Calculated properties

Ag2Al5Sr (Immm, No. 71) by DFT-r2SCAN -> electric field gradient Vzz at Sr 4.01 ×10²¹ V/m², EFG asymmetry parameter η at the Sr site 0.30, abs(CQ) for Sr 29.6 MHz, position of the highest-frequency peak in the strontium NQR spectrum 4.89 MHz, electric field gradient Vzz at Ag 1.41 ×10²¹ V/m², EFG asymmetry parameter η at the Ag site 0.52
barium triselenide (BaSe3) (P-421m, No. 113) by r²SCAN+rVV10 -> BTE-calculated LTC along the a axis at room temperature using r2SCAN 1.35 W/(m K), BTE-calculated b-direction phonon thermal conductivity κph at room temperature in r2SCAN 1.35 W/(m K), c-axis κ_lat at room temperature from first-principles Boltzmann transport (r²SCAN) 1.28 W/(m K), phonon mean free path at 50% cumulative lattice thermal conductivity at room temperature (BTE, r2SCAN) 15.5 nm, lattice contribution to the thermal conductivity at room temperature (directional average, single isotope per element, r2SCAN + BTE) 1.34 W/(m K), proportion of heat-carrying phonon scattering due to four-phonon interactions in an r2SCAN BTE calculation at room temperature 6.6 % [experimental value: thermal conductivity = 1.07 W/(m K) (polycrystal, 295 K, total thermal conductivity of a semiconductor)]
trimethylamine borane (C3H12BN) (P21/c, No. 14) by r²SCAN+rVV10 -> n(C 2p) per atom summed over filled states 3.1, barycentre of the filled part of the C 2p band referenced to the valence band edge Ev -3.39 eV, n(H 1s) per atom summed over filled states 0.8, barycentre of the filled part of the H 1s band referenced to the valence band edge Ev -3.34 eV, n(B 2p) per atom summed over filled states 2.5, barycentre of the filled part of the B 2p band referenced to the valence band edge Ev -0.87 eV
fergusonite lanthanum niobate (C2/c, No. 15), +1% biaxial strain in the (010) plane by DFT-r2SCAN -> lattice parameter a 7.474 angstrom, cell parameter along the b axis 11.47 angstrom, c-axis lattice parameter 5.293 angstrom, density ρ 5.783 g cm⁻³, mean NN distance 1.978 angstrom, shortest O–neighbor distance in the first coordination shell 1.854 angstrom [experimental value: LaNbO4 (C2/c): a = 7.358, b = 11.538, c = 5.213 Å (single crystal, single-crystal X-ray diffraction, on the paper's own axes); unstrained LaNbO4 (monoclinic, C2/c): density = 5.906 g/cm³ (powder, X-ray density, XRD unit cell)]
Bi3CuTi5 (P63/mcm, No. 193), (21-30) surface by r²SCAN+rVV10 -> surface energy σ 1.42 J m-2
BaCu2ZrS4 (I222) by DFT-r2SCAN (remark: without LO-TO splitting) -> highest phonon wavenumber at q = 0 (without LO–TO splitting) 365 1/cm
ordered Ti1.5Zr0.5CAs (P3m1, No. 156) by DFT-PBEsol -> wavenumber of the lowest-lying optical phonon at the Brillouin zone centre (negative if imaginary) 116.8 1/cm, phonon-limited basal-plane resistivity at room temperature 42.92 μΩ-cm, phonon-limited resistivity along the c axis at room temperature 31.52 μΩ-cm, electron-phonon coupling strength λ 0.600, electron MFP at room temperature 3.611 nm
Cd2F9Fr3K (P-3m1, No. 164) by DFT-r2SCAN -> local magnetic moment on Cd 0.11 μB
C6H12N2O5S (P-1, No. 2) by r²SCAN+rVV10 -> average QTAIM atomic volume of C 9.6 Å^3, average QTAIM atomic volume of H 3.7 Å^3, average QTAIM atomic volume of O 16.5 Å^3, average QTAIM atomic volume of N 12.5 Å^3, average QTAIM atomic volume of S 3.5 Å^3
B6LuMn2 (Immm, No. 71) by DFT-r2SCAN -> average volume per atom 8.9 Å3/atom
arsenic pentaselenide (As2Se5) (Fdd2, No. 43), (131) surface by DFT-r2SCAN (remark: perhaps lowered by a distortion) -> surface energy σ 0.21 J m-2
MgScPtCu (F-43m) by DFT-PBEsol (remark: without LO-TO splitting) -> highest phonon wavenumber at q = 0 (without LO–TO splitting) 287 1/cm
film of NaYS2(0001) on rhombohedral Al2O3(0001) by r²SCAN+rVV10 -> ideal work of separation 1.13 J m-2, closest atomic contact across the interface 2.19 angstrom, interfacial dipole -2.22 eV
AgCNO (R-3, No. 148) by MACE-MPA-0 (machine-learned potential) (remark: doubtful: it relaxed to a cell whose proportions differ from the given one's by over 8%) -> formation enthalpy 0.20 eV per atom
CrY on amorphous ZrO2 by r²SCAN with HSE06 band edges (remark: a learned potential made the glass; doubtful) -> hole Schottky barrier 4.34 eV
Ir2NiRu (Pmmm, No. 47) by DFT-r2SCAN -> net spin moment 0.00 Bohr magnetons per atom
Cd5Cl12Ge (C2/m, No. 12) by r²SCAN+rVV10 shifted to the HSE06 gap -> n(589 nm, E ⊥ ab) 1.93, real part of the refractive index for E ∥ b at 589 nm 1.98, refractive index along the a axis at 589 nm 1.98
KBaAuTe (P4/nmm) by DFT-r2SCAN -> average volume per atom 35.3 Å3/atom
Al2CoFe2IrTi2 (P-4m2, No. 115) by DFT-r2SCAN -> formation enthalpy -0.62 eV per atom
AgGaSe4Si (I-4, No. 82) by r²SCAN+rVV10 -> C16 0.8 GPa
vanadium dioxide(R) by DFT-r2SCAN -> density ρ 4.72 g cm⁻³, energy relative to the most stable decomposition products 14 meV atom⁻¹, E_coh 6.08 eV per atom, density of states at the Fermi energy 0.43 per eV per atom [experimental value: density = 4.65 g/cm³ (tetragonal, theoretical density); VO2 (monoclinic, P21/c): cohesive energy = 5.9241 eV per atom (0 K)]
cubic double perovskite barium bismuthate by r²SCAN + SOC (remark: The undoped crystal's own electrons and holes change the coefficient by 10 μV/K or more up to 10²⁰ per cm³ at 300 K, up to 10²¹ at 600 K and up to 10²¹ at 900 K, and the second set's often at heavier doping and lower temperature too. Those values, of which some even have their sign reversed, hang on the overlap, and on giving electrons and holes the same relaxation time. r2SCAN can close a real gap. HSE06 gives these bands a gap of 0.26 eV) -> undoped Seebeck coefficient at room temperature 16 uV/K, undoped Seebeck coefficient at 600 K 1 uV/K, undoped Seebeck coefficient at 900 K -7 uV/K
PdPtSn (P21/m, No. 11) by DFT-r2SCAN -> C44 54.2 GPa, C55 35.8 GPa, C66 74.4 GPa, C15 -14.7 GPa, C25 -17.4 GPa, C35 -27.9 GPa
AuO6Sc3 (P-1, No. 2) by DFT-r2SCAN -> maximum phonon frequency 744 1/cm, highest zone-center longitudinal optical phonon frequency 744 1/cm, first moment of the normalized phonon density of states 363 1/cm, ΘD from the first moment of the phonon DOS 695 K, largest phonon band gap 0 1/cm, vibrational energy at 0 K 67.4 meV atom⁻¹